- KBeP [P4/nmm]: r2SCAN meta-GGA average electron effective mass 0.48 m0
- D019 Fe3Sn [P63/mmc]: DFT (PBEsol) phonon-limited electrical resistivity at 300 K in the lowest-resistivity direction 13.21 micro-ohm cm, mean spin polarisation of the phonon-limited current 55 %, unsigned mean current spin polarisation with phonon scattering alone 55 %, maximum spin polarization of the phonon-limited current over all directions 56 %
- UTaN₃ [Cmcm]: r2SCAN meta-GGA E_f -1.50 eV/atom
- InGa₂P₃ [I-4m2]: DFT (PBEsol) S-wave velocity of the polycrystalline material 3.154 km s⁻¹, Θ_D (elastic) 373.9 K
- Pb₃BrI₅ [P3m1], Se_I (site 1 of 5), 1 out of 20: rVV10 computed maximum gap around the Fermi energy 1.820 eV, computed gap between the highest occupied and lowest unoccupied levels 0.000 eV
- HfMo3N4 [P-6m2]: PET-MAD-S 1.6 (machine-learned potential) (remark: without LO-TO splitting) highest-frequency Γ mode without LO–TO splitting 653 1/cm
- ferroelectric sodium nitrite: r2SCAN meta-GGA magnetic moment per atom 0.00 μB/atom
- MgZnO2 [P3m1]: HSE06@PBE computed E_gap 3.58 eV; vs experiment: MgZnO2 (alloy, P63mc): band gap 4.5 eV (film)
- Li₄Al₃Ge₃O₁₂Cl [P-43n]: r2SCAN, of the electrons alone, at long wavelengths optical index n 1.583, birefringence 0.000
- HfTaN₂ [P-6m2]: DFT (PBEsol) E_f -1.54 eV/atom
- LaCuZn₃ [Cmcm]: r2SCAN meta-GGA average volume per atom 18.7 A^3/atom
- SrNiIrSb2 [P4/nmm]: r2SCAN meta-GGA average volume per atom 21.7 A^3/atom
- Zr2Ir7Te [I4/mmm]: DFT (PBE) volumetric mass density 15.33 g/cc, E_hull (compound itself excluded from the hull) 16 meV/atom, cohesive energy E_c 7.23 eV/atom, D(E_F) 0.71 per eV per atom
- K₂TiS₃ [C2/c], nonmagnetic calculation: DFT (PBE) average volume per atom 27.2 A^3/atom
- Ti3O2N2H [P-3m1]: DFT (PBE) compression modulus 230 GPa
- caesium hexafluorosilicate (Cs₂SiF₆) [P-3m1]: HSE06 hybrid DFT computed E_gap 9.14 eV
- Na2CrO3 [C2/m]: r2SCAN+U volumetric mass density 3.86 g/cc
- cassiterite (stannic oxide), at a pressure of 8 GPa: rev-vdW-DF2 average volume per atom 12.2 A^3/atom; vs experiment: SnO2 (P42/mnm) at ambient pressure: volume 11.92 Å³/atom (diffraction)
- TlCoBr₃ [R-3c]: r2SCAN+rVV10 volumetric mass density 6.30 g/cc, E_hull (compound itself excluded from the hull) 42 meV/atom, cohesive energy E_c 3.08 eV/atom
- ZrCuSnSb [P4/nmm]: DFT (PBE) volumetric mass density 7.95 g/cc, E_hull (compound itself excluded from the hull) 28 meV/atom, cohesive energy E_c 4.24 eV/atom, D(E_F) 0.15 per eV per atom
- TlSeH [P2₁/m]: r2SCAN meta-GGA heavier-carrier mean m* 0.38 m0
- chromatite (calcium chromate): r2SCAN meta-GGA volumetric mass density 3.17 g/cc, E_hull (compound itself excluded from the hull) -173 meV/atom, cohesive energy E_c 5.35 eV/atom; vs experiment: density 3.12 g/cm³
- Li₄Fe₆O₁₁ [P2₁]: r2SCAN meta-GGA volumetric mass density 3.64 g/cc, E_hull (compound itself excluded from the hull) 40 meV/atom, cohesive energy E_c 4.96 eV/atom
- lithium hydroxide (LiOH) [P4/nmm]: r2SCAN+D4 E_f -1.66 eV/atom; vs experiment: formation enthalpy -484.93 kJ/mol (298.15 K)